{"compound": "hexagonal La3ZnAl3Ge2", "space_group": "P-62m", "method": "DFT-r2SCAN", "DOS(E_F) [per eV per atom]": 0.32}
{"compound": "trigonal MgInIO6", "space_group": "P-31c", "method": "DFT-r2SCAN", "O-site V_zz [×10²¹ V/m²]": 14.0, "η_Q(O)": 0.69, "O quadrupolar coupling constant C_Q (absolute value) [MHz]": 8.67, "highest nuclear quadrupole resonance frequency of oxygen [MHz]": 2.42}
{"compound": "tetragonal CdIn2SnP4", "space_group": "I-42m", "method": "PET-OMat-S (machine-learned potential)", "elastic constant C44 [GPa]": 42.22, "highest Γ-point phonon frequency of the simulation cell [1/cm]": 326.6, "Poisson's ratio ν_H in the Hill approximation": 0.269, "polycrystalline longitudinal sound velocity [km s⁻¹]": 4.631, "polycrystalline transverse sound velocity [km s⁻¹]": 2.602, "elastic Debye temperature θ_D [K]": 289.7}
{"compound": "Li6LaSb3", "space_group": "R-3m", "system": "temperature: 900, bands: hse06, carriers: electrons, doping: 19", "method": "strained cells' levels (r²SCAN, without spin-orbit coupling)", "deformation potential constant E_1 for electrons [eV]": 2.4}
{"compound": "monoclinic Sr3MgCoO6", "space_group": "C2/c", "method": "r²SCAN+U", "average volume per atom [Å^3/atom]": 12.8}
{"compound": "tetragonal LaAgZnAl2", "space_group": "I-4m2", "method": "DFT-r2SCAN", "La-site V_zz [×10²¹ V/m²]": 4.86, "η_Q(La)": 0.00, "La quadrupolar coupling constant C_Q (absolute value) [MHz]": 24.2, "highest nuclear quadrupole resonance frequency of lanthanum [MHz]": 5.19, "Ag-site V_zz [×10²¹ V/m²]": -4.02, "η_Q(Ag)": 0.00}
{"compound": "Cs2IrF6", "space_group": "P-3m1", "method": "DFT-r2SCAN", "electron occupation of the 5p subshell per cesium atom": 6.0, "centroid of the occupied Cs 5p PDOS (E_VBM = 0) [eV]": -6.83, "electron occupation of the 5d subshell per iridium atom": 6.4, "centroid of the occupied Ir 5d PDOS (E_VBM = 0) [eV]": -3.25, "electron occupation of the 2p subshell per fluorine atom": 5.6, "centroid of the occupied F 2p PDOS (E_VBM = 0) [eV]": -4.35}
{"compound": "monoclinic BaAuScTe3", "space_group": "P21/m", "method": "r²SCAN+rVV10", "E(VB) − E(VB−1) [eV]": 0.27}
{"compound": "trigonal BaSr2MgSi2O8", "space_group": "P-3m1", "method": "DFT-r2SCAN", "Ba-site V_zz [×10²¹ V/m²]": -13.3, "η_Q(Ba)": 0.00, "Ba quadrupolar coupling constant C_Q (absolute value) [MHz]": 76.0, "highest nuclear quadrupole resonance frequency of barium [MHz]": 38.0, "Sr-site V_zz [×10²¹ V/m²]": -3.74, "η_Q(Sr)": 0.00}
{"compound": "monoclinic Zr3InS", "space_group": "C2/m", "method": "DFT-r2SCAN", "Fermi-level DOS projected onto Zr 4d orbitals (per eV per Zr atom)": 0.68, "Fermi-level DOS projected onto In 5s orbitals (per eV per In atom)": 0.009, "Fermi-level DOS projected onto In 5p orbitals (per eV per In atom)": 0.17, "Fermi-level DOS projected onto S 3p orbitals (per eV per S atom)": 0.037}
{"compound": "tetragonal Y4SnGeTe2", "space_group": "I-4m2", "method": "r²SCAN+rVV10", "mean Bader effective charge Q_B of Y [e]": 1.70, "mean Bader effective charge Q_B of Sn [e]": -1.90, "mean Bader effective charge Q_B of Ge [e]": -2.02, "mean Bader effective charge Q_B of Te [e]": -1.44}
{"compound": "tetragonal WGe2", "space_group": "I4/mmm", "system": "T/K = 600", "method": "DFT-r2SCAN", "remark": "metallic, and in good metals electrons carry most of the heat; by r2SCAN, their part is 27 W/(m K) at 300 K; the lattice part leaves out scattering by electrons, so may be too high", "phononic part of the thermal conductivity [W/(m K)]": 8.0, "lattice thermal conductivity κ_pure of isotopically pure material [W/(m K)]": 8.5, "lattice thermal conductivity at a grain size of 100 nm [W/(m K)]": 6.5, "phonon thermal diffusivity [mm²/s]": 3.0, "volumetric heat capacity at constant volume [MJ/(m³ K)]": 2.71, "heat-capacity-weighted mean anharmonic linewidth relative to frequency (%)": 1.0}
{"compound": "LiGa(110) (Fd-3m) grown on AlSb(110) (F-43m)", "method": "r²SCAN+rVV10", "minimum interfacial distance [Å]": 2.55, "interface dipole barrier [eV]": 0.308}
{"compound": "trigonal CdZrN2", "space_group": "P3m1", "method": "DFT-r2SCAN", "bulk modulus B [GPa]": 174}
{"compound": "trigonal YAg2ScO4", "space_group": "P-3m1", "method": "DFT-r2SCAN", "average on-site harmonic force constant for silver [N/m]": 128, "average on-site harmonic force constant for yttrium [N/m]": 275, "average on-site harmonic force constant for scandium [N/m]": 177, "average on-site harmonic force constant for oxygen [N/m]": 180}
{"compound": "Mg3Au2Ga2", "space_group": "Cmmm", "method": "DFT-r2SCAN", "remark": "elastically unstable", "elastic stiffness C11 [GPa]": 130, "elastic stiffness C12 [GPa]": 72.5, "elastic stiffness C13 [GPa]": 52.6, "elastic stiffness C22 [GPa]": 90.2, "elastic stiffness C23 [GPa]": 67.6, "elastic stiffness C33 [GPa]": 93.5}
{"compound": "trigonal KCdCrCl6", "space_group": "P-31c", "method": "r²SCAN+U+rVV10", "θ_CW [K]": -3.0}
{"compound": "monoclinic AgCO2N6", "space_group": "P2/c", "method": "r²SCAN shifted to the HSE06 gap", "optical absorption edge at 1 μm⁻¹ (direct transitions only) [eV]": 3.67, "computed absorption onset relative to the band gap [eV]": 0.16, "optical absorption edge at 10 μm⁻¹ (direct transitions only) [eV]": 4.04, "direct-transition absorption coefficient α(589 nm) [per μm]": 0.00, "ideal solar cell efficiency for a 0.5 μm thick absorber with direct absorption only [%]": 0.7}
{"compound": "orthorhombic Ta2Pd", "space_group": "Fmmm", "method": "DFT-r2SCAN", "energy width ΔE of the hyperbolic window [eV]": 0.00, "average interband ε₂ between 800 and 2500 nm": 39}
{"compound": "orthorhombic PrIrGe2", "space_group": "Immm", "method": "DFT-r2SCAN", "mean Bader effective charge Q_B of Pr [e]": 1.59, "mean Bader effective charge Q_B of Ir [e]": -1.27, "mean Bader effective charge Q_B of Ge [e]": -0.16}
{"compound": "orthorhombic Li3BS3", "space_group": "Pnma", "method": "DFT-r2SCAN", "electron effective mass along b [m0]": 1.1, "electron effective mass along c [m0]": 2.3, "m_e* along a [m0]": 2.8}
{"compound": "LiLa4Cd3", "space_group": "I4/mmm", "method": "DFT-r2SCAN", "spectral reflectance R(λ) at 450 nm [%]": 56, "spectral reflectance R(λ) at 550 nm [%]": 52, "spectral reflectance R(λ) at 633 nm [%]": 58, "spectral reflectance R(λ) at 650 nm [%]": 58}
{"compound": "hexagonal Fe3GaSn2", "space_group": "P6/mmm", "method": "DFT-PBEsol", "remark": "not the ground state", "elastic constant C13 [GPa]": 59.79, "elastic constant C33 [GPa]": 260.8, "elastic constant C44 [GPa]": 61.92, "highest spin moment of any atom [μB]": 1.795, "μ_orb of the most magnetic element [μB]": 0.066, "Poisson's ratio ν_H in the Hill approximation": 0.280}
{"compound": "MnIr2", "space_group": "Cm", "method": "DFT-r2SCAN", "worst-axis resistivity scaling figure of merit ρ_0 × λ [×10⁻¹⁶ Ω m²]": 29.8}
{"compound": "normal spinel Mg2TiO4", "space_group": "Fd-3m", "method": "r²SCAN+U", "bulk modulus B [GPa]": 166, "measured": "bulk modulus 152 GPa (cubic inverse spinel, ultrasonic measurements)"}
{"compound": "orthorhombic BaNb2O6", "space_group": "Pbam", "system": "T/K = 300", "method": "DFT-r2SCAN", "median mean free path of heat carriers [nm]": 5.3, "median phonon group velocity (heat-carrying modes) [km s⁻¹]": 3.0, "median τ of heat-carrying phonons [ps]": 1.1}
{"compound": "monoclinic Sr2Ni2In3", "space_group": "C2/m", "method": "DFT-r2SCAN", "elastic stiffness C11 [GPa]": 77.0, "elastic stiffness C12 [GPa]": 36.3, "elastic stiffness C13 [GPa]": 26.8, "elastic stiffness C22 [GPa]": 97.6, "elastic stiffness C23 [GPa]": 56.7, "elastic stiffness C33 [GPa]": 101}
{"compound": "BiScGeO5", "space_group": "C2/c", "method": "DFT-r2SCAN", "average electron effective mass [m0]": 1.00}
{"compound": "orthorhombic ZrNbCo", "space_group": "Fddd", "method": "DFT-r2SCAN", "DOS(E_F) [per eV per atom]": 0.97}
{"compound": "monoclinic NaFeV2O7", "space_group": "C2", "method": "r²SCAN+U", "hole effective mass along a direction 24° from [101] [m0]": 7.2, "effective mass of holes in the [10−1] direction [m0]": 16, "effective mass of holes in the b direction [m0]": 28}
{"compound": "monoclinic Nb3NiO8", "space_group": "Cm", "method": "OFR2", "density of states within about 0.4 eV of the Fermi energy [states/eV per atom]": 0.291, "DOS spin polarization near E_F [%]": -31.67, "highest spin moment of any atom [μB]": 1.586}
{"compound": "CaCuAs", "space_group": "P63/mmc", "method": "DFT-r2SCAN", "per-axis rms displacement of Ca atoms from equilibrium at 0 K [Å]": 0.052, "per-axis rms displacement of Cu atoms from equilibrium at 0 K [Å]": 0.047, "per-axis rms displacement of As atoms from equilibrium at 0 K [Å]": 0.042}